Zr2Ta [#164] by DFT-r2SCAN → ΔE_f 0.18 eV per atom
C3H3O3N2Br [#11] by r2SCAN+rVV10 → B/G 1.86, longitudinal elastic wave velocity (v_l) 3.15 km s⁻¹, transverse elastic wave velocity v_t 1.77 km s⁻¹, mean acoustic wave velocity 1.97 km s⁻¹, Debye temperature 260 K, minimum lattice thermal conductivity κ_min 0.73 W m⁻¹ K⁻¹
Y2Ru3Ge5 [#72] by HSE06 + spin-orbit coupling → carrier concentration n = p in the undoped material at room temperature 1.4e+20 cm⁻³, carrier concentration n = p in the undoped material at 600 K 2.6e+20 cm⁻³, carrier concentration n = p in the undoped material at 900 K 4.1e+20 cm⁻³
Pt3Ge2 [#62] by DFT-r2SCAN → PDOS(E_F) of platinum 5d orbitals per eV per atom of Pt 0.25, PDOS(E_F) of germanium 4s orbitals per eV per atom of Ge 0.064, PDOS(E_F) of germanium 4p orbitals per eV per atom of Ge 0.23
chalcopyrite CdGeAs2 by optB88-vdW → second-order elastic constant C44 33.67 GPa, Poisson's ratio from the Hill-averaged bulk and shear moduli 0.290, aggregate compressional wave velocity V_P 4.027 km s⁻¹, transverse acoustic velocity v_T in polycrystalline form 2.190 km s⁻¹, elastic Debye temperature θ_D 243.1 K [observed: C44 = 43.2 GPa (single crystal), Poisson's ratio = 0.315, longitudinal speed of sound = 3.78 km/s, Debye temperature = 257 K (chalcopyrite, 4.2 K, from elastic constants)]
δ-Lu6UO12 by DFT-HSE06 → computed direct band gap 3.88 eV, computed E_g (with SOC) 3.68 eV, density ρ 9.63 g/cm3, E_hull (compound itself excluded from the hull) -30 meV per atom
RbUPuO6 [#12] by r2SCAN+U → net spin moment 0.33 Bohr magnetons per atom
ScCo5Zn7 [#44] by DFT-r2SCAN → ħω_p 3.72 eV, root-mean-square Fermi velocity 4.35 ×10⁵ m/s, ρ·λ 18.4 ×10⁻¹⁶ Ω m², min. plasma freq. 3.25 eV, max. plasma freq. 4.03 eV, resistivity–mean free path product along the best axis 17.0 ×10⁻¹⁶ Ω m²
CaOBr2 [#8] by r2SCAN shifted to the HSE06 gap → long-wavelength refractive index 1.90, ε_inf 3.61, real part of the complex refractive index at 589 nm 1.96, long-wavelength Δn 0.495, birefringence at 589 nm 0.573, constringence 21
1212-type TlBa2PrCu2O7 by r2SCAN+U (remark: 4f levels left out) → energy above the convex hull 0.0 meV per atom, density ρ 7.41 g/cm3, total mag. moment w/o 4f contribution 0.00 μB per formula unit, ΔE_f with SOC -2.073 eV per atom
RbNa2AuO2 [#58] by DFT-r2SCAN → single-crystal elastic constant C11 59.2 GPa, single-crystal elastic constant C12 25.0 GPa, single-crystal elastic constant C13 30.5 GPa, single-crystal elastic constant C22 34.6 GPa, single-crystal elastic constant C23 30.4 GPa, single-crystal elastic constant C33 68.7 GPa
Tl3HoAs2O6 [#164] by DFT-r2SCAN (remark: 4f levels left out) → computed direct band gap 2.95 eV, computed E_g (with SOC) 2.65 eV, computed direct gap E_g,dir with spin-orbit coupling included 2.77 eV
Sn5(BF4)F9 [#14], germanium substituting for boron (GeB) by r2SCAN+rVV10 with HSE06 band edges → ε(0/+) − E_v 1.82 eV, E_c − ε(0/+) 3.11 eV, ε(-/0) − E_v 1.93 eV, E_c − ε(-/0) 3.00 eV
BaAu2F8 [I-4] by DFT-r2SCAN → single-crystal elastic constant C11 37.9 GPa, single-crystal elastic constant C12 21.4 GPa, single-crystal elastic constant C13 18.6 GPa, single-crystal elastic constant C33 25.2 GPa, single-crystal elastic constant C44 9.1 GPa, single-crystal elastic constant C66 11.5 GPa
Zr6Al2BC [Fm-3m], 1 + 1 superlattice by PET-OMat-S (machine-learned potential) → G_Hill 82.24 GPa, Young's modulus E in the Hill approximation 202.4 GPa, Poisson's ratio from the Hill-averaged bulk and shear moduli 0.230, aggregate compressional wave velocity V_P 6.571 km s⁻¹, transverse acoustic velocity v_T in polycrystalline form 3.889 km s⁻¹, elastic Debye temperature θ_D 480.1 K
CaAl12Si4O27 [#147], hole transport by HSE06 + spin-orbit coupling (remark: The holes are so heavy that they may hop rather than move in bands, which the calculation assumes) → Seebeck coefficient S at T = 600 K and doping concentration 1e+18 cm⁻³ 848 μV/K, Seebeck coefficient S at T = 600 K and doping concentration 1e+19 cm⁻³ 649 μV/K, Seebeck coefficient S at T = 600 K and doping concentration 1e+20 cm⁻³ 451 μV/K, Seebeck coefficient S at T = 600 K and doping concentration 1e+21 cm⁻³ 253 μV/K